| Formula | Space group | Case | Method | Remark | Result | expt. |
|---|---|---|---|---|---|---|
| InSiTe3 | P-31m | (0001) surface | r2SCAN+rVV10 | - | surface semilocal electron affinity 4.72 eV; surface semilocal ionisation energy 5.36 eV | - |
| Cs3H3P2O8 | Cm, #8 | - | r2SCAN | - | electron density of states mass 0.46 m_e; effective density of conduction states at 300 K 7.8e+18 per cm³; distance to the next conduction band 1.20 eV; hole mass 26 m_e; hole density of states mass 15 m_e; effective density of valence states at 300 K 1.5e+21 per cm³ | - |
| BiSbTe3 | R3m, #160 | Bi_i, at the chemical potential limit most favorable to the defect | r2SCAN+rVV10 with HSE06 band edges | further charges may be stable | formation energy with Fermi level in mid gap 1.41 eV | - |
| SiMgOxNy glass (Si:Mg = 53:47, O:N = 59:41) | - | - | r2SCAN+rVV10 | a learned potential made the glass | harmonic heat capacity (500 K) 1.02 J/(g K); harmonic heat capacity (600 K) 1.07 J/(g K) | - |
| strontium lanthanum plutonium telluride Sr3La2PuTe6 | C2/m, #12 | - | r2SCAN+rVV10 | - | mean Bader basin volume (Sr) 20.3 Å³; mean Bader basin volume (La) 24.9 Å³; mean Bader basin volume (Pu) 25.2 Å³; mean Bader basin volume (Te) 47.0 Å³ | - |
| Hf4C2Bi | R-3m | - | r2SCAN | - | electrons per atom (filled shells, Bi 6p) 3.4; band centre from the Fermi level (filled shells, Bi 6p) -3.93 eV | - |
| intermetallic MoCo2Zn | Fm-3m, #225 | - | r2SCAN | - | electrons per atom (filled shells, Mo 4d) 5.6; band centre from the Fermi level (filled shells, Mo 4d) -3.04 eV; electrons per atom (filled shells, Co 3d) 7.9; band centre from the Fermi level (filled shells, Co 3d) -2.12 eV; electrons per atom (filled shells, Zn 3d) 9.9; band centre from the Fermi level (filled shells, Zn 3d) -7.21 eV | - |
| TcCdO4Cl | C2/m, #12 | - | r2SCAN | - | volume 20 Å³ per atom | - |
| HfO2(210) (Pca2_1)/CuAlS2(101) (I-42d) | - | - | r2SCAN+rVV10 | - | work of separation 1.89 J/m²; shortest distance across 1.83 Å; interface dipole -1.94 eV | - |
| PdCu3/3C-SiC(100) Schottky junction | - | - | r2SCAN with HSE06 band edges | this method failed its lab check | electron barrier 0.68 eV; hole barrier 1.55 eV | - |
| barium rhodium platinum nitride Ba2RhPtN | P4/mmm, #123 | - | r2SCAN+rVV10 | - | colour CIELAB (L*) 73; colour CIELAB (a*) -1; colour CIELAB (b*) 0.00; colour CIELAB (C*) 1 | - |
| intermetallic RuIr5Ga4(110) surface | P4/mmm, #123 | 8.0 Å thick | HSE06 | - | computed band gap 0.0 eV | - |
| 1T-TiS2 | P-3m1 | - | LDA | - | computed band gap 0.0 eV | optical gap = 0.7 eV (C6 (CdI2 type), 298 K, near-stoichiometric, slightly Ti-rich) |
| 3R-MoTe2 | R3m | - | HSE06 | - | computed least direct gap 1.48 eV; computed band gap with spin-orbit coupling 1.19 eV; computed least direct gap with spin-orbit coupling 1.26 eV | MoTe2 (2H, P63/mmc): band gap = 1.0 eV; MoTe2 (P63/mmc): smallest direct gap = 1.06 eV (roughly, as the A exciton's energy, at an unstated temperature, by spectroscopic ellipsometry, on exfoliated multilayer flakes) |
| ZrS3/Bi2Te3 vdW heterojunction | - | - | r2SCAN+rVV10 | - | binding energy 14.9 meV/Å²; spacing 3.51 Å; interface dipole -0.00879 eV | - |
| rubidium calcium magnesium fluoride Rb2CaMgF6 | Fm-3m, #225 | 1.5 GPa | PBEsol | - | lowest optical phonon at the zone centre (negative if imaginary) 70.14 cm⁻¹ | - |
| intermetallic La2AgAu3 | Imm2, #44 | - | r2SCAN | - | width of hyperbolic range 0.00 eV; mean interband ε2 from 800 to 2500 nm 34 | - |
| RbSbTeO6 | Imma, #74 | - | r2SCAN | - | density 5.44 g/cm³; energy above competing phases -88 meV/atom; cohesive energy 4.01 eV/atom | - |
| ZrNBr | R-3m, #166 | vanadium replacing Zr, at the chemical potential limit most favorable to the defect | r2SCAN+rVV10 with HSE06 band edges | - | formation energy with Fermi level at valence band top (charge 0) 1.62 eV; formation energy with Fermi level at valence band top (charge -1) 3.23 eV | - |
| potassium manganese sulfide K6MnS4 | P6_3mc, #186 | - | r2SCAN+rVV10 | - | elastic constant (C11) 45.8 GPa; elastic constant (C12) 19.8 GPa; elastic constant (C13) 17.9 GPa; elastic constant (C33) 34.1 GPa; elastic constant (C44) 13.5 GPa | - |
| titanium chromium zinc carbide Ti4Cr2Zn3C3 | C2/c, #15 | - | r2SCAN | - | electrons per atom (filled shells, Ti 3d) 2.9; band centre from the Fermi level (filled shells, Ti 3d) -2.32 eV; electrons per atom (filled shells, Cr 3d) 5.1; band centre from the Fermi level (filled shells, Cr 3d) -2.30 eV; electrons per atom (filled shells, Zn 3d) 9.9; band centre from the Fermi level (filled shells, Zn 3d) -7.01 eV | - |
| intermetallic La8PdAg2 | C2/m, #12 | - | r2SCAN | - | plasma frequency 2.32 eV; rms Fermi velocity 2.83 ×10⁵ m/s; resistivity times mean free path 27.6 ×10⁻¹⁶ Ω m²; lowest plasma frequency 2.09 eV; highest plasma frequency 2.61 eV; resistivity times mean free path along best axis 23.3 ×10⁻¹⁶ Ω m² | - |
| lithium thallium magnesium fluoride Li2Tl2MgF6 | R-3m, #166 | - | r2SCAN | - | electron density of states mass 1.5 m_e; effective density of conduction states at 300 K 4.8e+19 per cm³; distance to the next conduction band 0.89 eV; hole mass 2.8 m_e; hole density of states mass 12 m_e; effective density of valence states at 300 K 1e+21 per cm³ | - |
| Ca2LaN | P4/nmm | - | r2SCAN+rVV10 | - | field gradient Vzz (La) 14.1 ×10²¹ V/m²; field gradient's asymmetry (La) 0.00; quadrupole coupling size (La) 70.1 MHz; highest NQR line (La) 15.0 MHz | - |
| scandium molybdenum oxide Sc2MoO6 | P4_2/mnm, #136 | (110) slab, O-terminated, with 2 O beneath, from the bulk band edges | HSE06 | - | surface ionization energy 8.0 eV | - |
| Ga8As7P | F-43m, #216 | - | r2SCAN | - | powder d 81.6 pm/V; largest d with pump and harmonic polarised alike 112 pm/V; refractive index 3.356; Miller ratio 0.076 pm/V | GaAs0.875P0.125 (alloy, F-43m): refractive index = 3.41 (polycrystal, at 1030 nm, 300 K, Se- or Te-doped, n~1e18 cm-3) |
| titanium bismuth nitride Ti4Bi2N | I4/mmm, #139 | - | r2SCAN | - | nearest neighbours (Ti–N) 1.98 Å; nearest neighbours (Ti–Bi) 3.01 Å | - |
| SnTeS4 | C2/m | sheet, 2 layers | HSE06+D3 | - | cleavage energy 0.2 J/m² | - |
| Bi3AsTe2 | C2/c | - | r2SCAN+rVV10 | - | computed band gap with spin-orbit coupling 0.00 eV | - |
| TaN(11-20) (P-62m)/TiC(100) (Fm-3m) | - | - | r2SCAN+rVV10 | - | shortest distance across 1.42 Å | - |
| Tl5IBr4 | I4/mmm | - | r2SCAN+rVV10 shifted to the HSE06 gap | - | refractive index at 589 nm (across c) 2.41; refractive index at 589 nm (along c) 2.40 | Tl5IBr4 (phase not stated): refractive index = 2.468 (at 589 nm) |
| In4Ga2PAs5 | Pmm2 | - | HSE06 | - | computed widest gap near the Fermi level 0.709 eV; computed gap between filled and empty levels 0.709 eV | - |